DFT results

Compound & Space group & expt. & Functional & Isotropic shear modulus [GPa] & Isotropic Young's modulus [GPa] & Isotropic Poisson's ratio & Elastic constant C11 [GPa] & Elastic constant C12 [GPa] & Elastic constant C13 [GPa] \\
\hline
rutile magnesium difluoride & P42/mnm, #136 & shear modulus 55.06 GPa (rutile, polycrystal, 298 K, ultrasonic pulse), Young's modulus 115 GPa, Poisson's ratio 0.269, C11 138 GPa (single crystal), C12 89.5 GPa (sellaite, single crystal), C13 63.5 GPa (298 K, ultrasonic pulse superposition) & SCAN & 55.2 & 142 & 0.285 & 146 & 103 & 69.5 \\
α-BeH2 & Ibam & - & vdW-DF2 & 23.3 & 53.0 & 0.136 & 42.5 & 1.2 & 2.6 \\
L12 AlZr3 & - & Young's modulus 135 GPa (L1_2) & LAK & 51.4 & 130 & 0.265 & 133 & 71.3 & 71.3 \\
rocksalt zirconium(III) nitride & Fm-3m, #225 & shear modulus 153 GPa (rock salt, average shear modulus), Young's modulus 500 GPa (cubic), Poisson's ratio 0.25, C11 471 GPa (295 K, neutron scattering), C12 88 GPa (295 K, neutron scattering) & HSEsol & 172 & 430 & 0.252 & 615 & 125 & 125 \\